At the r²SCAN level, RuMoV2 (space group No. 123) shows an enthalpy of formation of -0.3 eV per atom.
At the GGA-PBEsol level, Cs2Sb (space group No. 62) shows an enthalpy of formation of -0.4 eV per atom.
At the r²SCAN level, Sn2Sr3O7 (space group No. 36) shows an enthalpy of formation of -2.6 eV per atom.
At the r²SCAN level, ZrSnS2Te2 (space group Pm) (remark: doubtful: it includes the strain energy of another functional's geometry) shows an enthalpy of formation of -0.8 eV per atom.
According to r²SCAN, MgFe5Rh6 (space group Immm) has an enthalpy of formation of -0.3 eV per atom.
According to r²SCAN, SnRuY2Si (space group No. 12) has an enthalpy of formation of -0.9 eV per atom.
According to r²SCAN, Ge8SSe6Te (space group Cmmm) has an enthalpy of formation of -0.1 eV per atom.
According to r²SCAN, Pd2La2PAsO2 (space group No. 99) has an enthalpy of formation of -2.1 eV per atom.
At the RPA level, GaZr2 (space group No. 140) (on the r2SCAN structure) (remark: from hcp Zr) shows an enthalpy of formation of -0.5 eV per atom. Measurements on GaZr2 (I4/mcm) find a formation enthalpy of -160 kJ/mol, or -0.553 eV per atom (by direct synthesis calorimetry).
At the r²SCAN level, β-potassium hexafluoroaluminate shows an enthalpy of formation of -3.5 eV per atom. Experimentally, K3AlF6 (tetragonal, I41/a) has a formation enthalpy of -3326.3 kJ/mol, or -3.4475 eV/atom (298 K).
At the r²SCAN level, CuHf2S4 (space group Fd-3m) shows an enthalpy of formation of -1.5 eV per atom.
At the GGA-PBEsol level, NaSrBa2 (space group No. 47) shows an enthalpy of formation of 0.0 eV per atom.